Simulation summary

- Zr₂Co₃Ru (P6₃/mmc): r²SCAN ΔE_f -0.27 eV atom⁻¹
- a-Si₀.₅Al₀.₂₉B₀.₂₁O₁.₇₅: r2SCAN+rVV10 (remark: a learned potential made the glass; this method failed its lab check; its conductivities tend to be low) κ_AF at 300 K 0.800 W/m·K, D_th at 300 K 0.455 mm²/s
- SrNi2Ge2 (I4/mmm): r2SCAN+rVV10 electronic DOS in a window of about ±0.2 eV centered on the Fermi energy 0.591 states/eV per atom
- HoAsSe (Pnma), at 600 K: r²SCAN frequency ω at which the normalized cumulative κ_L reaches 50% 76 cm^-1, frequency ω at which the normalized cumulative κ_L reaches 90% 142 cm^-1
- Nb₃Co₈Al (Pmmm): SevenNet-0 (machine-learned potential) average volume per atom 12.5 A^3/atom
- PaNbMoO₆ (P3̄1c): r2SCAN+U average volume per atom 12.9 A^3/atom
- MnFeF₄ (P2₁/c): r2SCAN+U elastic constant C11 133 GPa, elastic constant C12 89.6 GPa, elastic constant C13 80.2 GPa, elastic constant C22 116 GPa, elastic constant C23 86.7 GPa, elastic constant C33 150 GPa
- BaAgAs (P6₃/mmc): HSE06 with spin–orbit coupling intrinsic a-axis conductivity normalised by the relaxation time τ at 300 K 3.1e-06 ×10¹⁸ per Ω m s, intrinsic a-axis conductivity normalised by the relaxation time τ at 600 K 0.0078 ×10¹⁸ per Ω m s, intrinsic a-axis conductivity normalised by the relaxation time τ at 900 K 0.16 ×10¹⁸ per Ω m s, intrinsic c-axis conductivity per unit relaxation time (σ_c/τ) at T = 300 K 5.7e-07 ×10¹⁸ per Ω m s, intrinsic c-axis conductivity per unit relaxation time (σ_c/τ) at T = 600 K 0.0016 ×10¹⁸ per Ω m s, intrinsic c-axis conductivity per unit relaxation time (σ_c/τ) at T = 900 K 0.031 ×10¹⁸ per Ω m s
- monoclinic Ba₂BiTaO₆, uniaxial ε_[001] = +2%, ε_⊥ = 0: PET-OMat-S (machine-learned potential) energy difference ΔE with respect to the unstrained lattice 4.229 meV atom⁻¹, axial stress under uniaxial loading (tensile positive) 4.090 GPa
- zinc-blende MgS, holes: r2SCAN with spin–orbit coupling peak τ-scaled power factor σS²/τ at 300 K 30 ×10¹⁰ W/(m K² s), peak τ-scaled power factor σS²/τ at 600 K 74 ×10¹⁰ W/(m K² s), peak τ-scaled power factor σS²/τ at 900 K 110 ×10¹⁰ W/(m K² s)
- BaSe₃ (P4̄2₁m), ε_[100] = +2.4%, uniaxial: GGA-PBEsol average volume per atom 27.1 A^3/atom [observed: unstrained BaSe3 (P-421m): volume = 28.15 Å³/atom (diffraction)]
- ZnNiTe (R3m): r2SCAN+rVV10 Zn 3d projected DOS at the Fermi level (states/eV per Zn atom) 0.019, Ni 3d projected DOS at the Fermi level (states/eV per Ni atom) 0.72, Te 5s projected DOS at the Fermi level (states/eV per Te atom) 0.007, Te 5p projected DOS at the Fermi level (states/eV per Te atom) 0.74